DFT results

r2SCAN meta-GGA gives SrPt2B in P6222 an atomic volume of 17.4 A^3/atom. r2SCAN meta-GGA gives AgLaO2 in P63/mmc an atomic volume of 16.1 A^3/atom. r2SCAN meta-GGA gives CrS in Cccm an atomic volume of 19.5 A^3/atom. As measured, CrS (P63/mmc) has a volume of 14.81 Å³/atom (diffraction). r²SCAN+U predicts that Mn4Fe10O21 in C2/c has an atomic volume of 10.2 A^3/atom. HSE06 hybrid DFT gives LaNi2BiC in Cmcm an atomic volume of 17.9 A^3/atom. rev-vdW-DF2 gives LiPd2 in R-3m an atomic volume of 14.2 A^3/atom. r2SCAN meta-GGA gives La3Fe8B6 in Fmmm an atomic volume of 12.8 A^3/atom. MS0 predicts that ZnTiF6 in Fm-3m has an atomic volume of 14.8 A^3/atom. HSE06 hybrid DFT gives ordered Mg0.5Hg0.5SnP2 in I-4 an atomic volume of 25.1 A^3/atom. PET-OMat-S (machine-learned potential) predicts that SrCu2O2 in I41/amd (-1% biaxial strain in the (001) plane) has an atomic volume of 14.8 A^3/atom. DFT (PBEsol) gives HfGeSi2O8 in Immm an atomic volume of 9.4 A^3/atom. CHGNet 0.3.0 (machine-learned potential) gives Ir2Rh4Al3Ga3 in Pmmm (+0.8% uniaxial strain along [100]) an atomic volume of 13.9 A^3/atom. r²SCAN+D3(BJ)-ATM predicts that ordered Cd0.8Hg0.2S0.8Te0.2 in I-4m2 has an atomic volume of 27.0 A^3/atom. MS-PBEl gives TiCo2IrSi5 in P3m1 an atomic volume of 14.0 A^3/atom. MACE-MPA-0 (machine-learned potential) gives InSnBi in I4mm (remark: doubtful: it relaxed to a cell whose proportions differ from the given one's by over 8%) an atomic volume of 29.3 A^3/atom. r2SCAN meta-GGA gives La6Cu2Sn7 in C2/m an atomic volume of 28.4 A^3/atom. r2SCAN meta-GGA predicts that Li8Sm7Ge10 in Cmmm has an atomic volume of 19.8 A^3/atom. Experimentally, it has a volume of 19.68 Å³/atom (200 K, diffraction). r2SCAN meta-GGA gives CsTh2TeSe2 in P-3m1 an atomic volume of 33.6 A^3/atom. HSE06 hybrid DFT predicts that Li2HgSiS3Se in Cm has an atomic volume of 21.4 A^3/atom. r2SCAN meta-GGA predicts that ordered AgTe0.25S1.75 in P1 ((001) biaxial strain, ε = +2.4%) has an atomic volume of 23.3 A^3/atom. r2SCAN meta-GGA gives sulvanite Cu3VS4 in P-43m an atomic volume of 19.4 A^3/atom. In experiments on it, the volume is 19.59 Å³/atom (diffraction). r2SCAN meta-GGA gives NiCuAl in P3m1 an atomic volume of 11.7 A^3/atom. r2SCAN meta-GGA predicts that Sc2NiIr5B2 in P4/mbm has an atomic volume of 13.1 A^3/atom. r²SCAN+D3 gives Heusler Pd2ZrAl an atomic volume of 16.3 A^3/atom. PET-OMAD-S (machine-learned potential) gives CaZn2La in Fm-3m an atomic volume of 24.3 A^3/atom. r²SCAN+rVV10 predicts that ordered Hg0.5Cd0.5Te in Cm has an atomic volume of 34.7 A^3/atom. r²SCAN+rVV10 predicts that SrZrAs2 in R3m has an atomic volume of 25.0 A^3/atom. WC predicts that RbTlBa2Br6 in R3 has an atomic volume of 42.5 A^3/atom. GFN1-xTB (tight binding) gives ordered In0.4Al0.6P0.8As0.2 in R3m an atomic volume of 23.4 A^3/atom. DFT (PBEsol) predicts that KRuO3 in P21/c (remark: doubtful: the cell isn't fully relaxed) has an atomic volume of 19.6 A^3/atom. DFT (PBEsol) predicts that ZrNbSn2Sb2 in P4mm has an atomic volume of 22.3 A^3/atom. PET-OMat-S (machine-learned potential) predicts that Pd4In3Sn3 in P2/c has an atomic volume of 21.3 A^3/atom.